| formula | space group | system | method | remark | result | measured |
|---|---|---|---|---|---|---|
| Nb₅Ga₃ | I4/mcm | - | HSE06+D3 | - | length of lattice vector a 10.147 angstrom; lattice parameter c 4.963 angstrom | a = 10.301, c = 5.06 Å (diffraction) |
| Mn₂₃B₆ | Fm3̄m | double counting: fixed, bands: r2scan, kelvin: 600 | r²SCAN+DMFT at 600 K with a fixed double counting, paramagnetic | - | DMFT spectral gap in the paramagnetic state 0.0 eV; DMFT local moment m_loc on long timescales 3.08 Bohr magnetons; instantaneous local moment from dynamical mean-field theory 3.38 Bohr magnetons | - |
| Fe₂AlGe | Fm3̄m | - | DFT (r2SCAN) | The state that began with all its spins parallel has moments of quite other sizes, and lies 15 meV per spin above this order in r2SCAN, which is far less than in the model. So its spins don't follow the model, and none of these values can be relied on | antiferromagnetic ordering temperature 370 K; magnetic ordering temperature in the mean-field approximation 665 K; Weiss temperature -1230 K; width of the magnon spectrum 330 meV; maximum spin-wave velocity 73 km/s | - |
| NaCl-type neptunium monosulfide | - | +1.6% biaxial strain parallel to (001) | SevenNet-0 (machine-learned potential) | - | average volume per atom 21.6 Å3/atom | - |
| Cu₂ZnI₄ | I4̄2m | +1% uniaxial strain parallel to [100] | DFT (r2SCAN) | - | lattice parameter c 11.87 angstrom; density ρ 5.278 g/cm^3; average nearest-neighbor distance 2.618 angstrom; shortest I–neighbor distance in the first coordination shell 2.615 angstrom; first-shell I bond distance (max.) 2.632 angstrom; average transverse strain -0.340 % | - |
| Rb₅Nb₂S₄Cl₉ | Immm | - | r²SCAN+rVV10 | - | Vzz at the Nb nucleus 10.1 ×10²¹ V/m²; (Vxx − Vyy)/Vzz at the Nb site 0.30; magnitude of the Nb quadrupole coupling constant 78.2 MHz; highest ν_NQR(Nb) 12.9 MHz; Vzz at the S nucleus 19.0 ×10²¹ V/m²; (Vxx − Vyy)/Vzz at the S site 0.22 | - |
| Cu5Sn2S7 | Cc | - | DFT (r2SCAN) | - | plasma frequency ωp 1.50 eV; square root of the mean-square Fermi velocity 2.09 ×10⁵ m/s; ρ0λ product 49.3 ×10⁻¹⁶ Ω m²; plasma frequency along the direction where it is lowest 1.40 eV; ωp,max 1.58 eV; ρλ product along the best axis 46.9 ×10⁻¹⁶ Ω m² | - |
| LaY₂Mg | P4/mmm | - | DFT (r2SCAN) | - | plasma frequency ωp 3.06 eV; square root of the mean-square Fermi velocity 3.70 ×10⁵ m/s; ρ0λ product 20.8 ×10⁻¹⁶ Ω m²; plasma frequency along the direction where it is lowest 1.11 eV; ωp,max 3.67 eV; ρλ product along the best axis 14.9 ×10⁻¹⁶ Ω m² | - |
| Ba₃AlAs₃ | Pnma | - | r²SCAN+rVV10 | - | electron DOS effective mass 0.50 m_0; effective DOS Nc (T = 300 K) 9e+18 cm⁻³; energy separation to the next conduction band 0.19 eV; mh 1.1 m_0; hole density-of-states effective mass 2.6 m_0; effective DOS Nv (T = 300 K) 1e+20 cm⁻³ | - |
| C₁₂H₁₀Co₂O₁₁S₂ | C2/c | - | r²SCAN+rVV10 shifted to the HSE06 gap | - | real part of the refractive index for E ∥ b at 589 nm 1.66; refractive index at 589 nm at 5° to the c axis 1.85; refractive index n for 589 nm light polarised nearly normal to the b–c plane 2.03 | - |
| V₃As₂ | P4/m | - | DFT (r2SCAN) | - | L* (CIELAB colour) 75; colour parameter a* 2; CIELAB yellow-blue coordinate b* 2; CIE 1976 a,b chroma 2 | - |
| ordered In₀.₂₅Ga₀.₇₅Sb | Pm | - | hybrid DFT (HSE06) | - | calculated largest eigenvalue gap in the neighborhood of the Fermi level 0.263 eV; calculated HOMO-LUMO gap 0.263 eV | In0.25Ga0.75Sb (alloy, F-43m): band gap 0.5 eV (polycrystal, 300 K, electrical and optical) |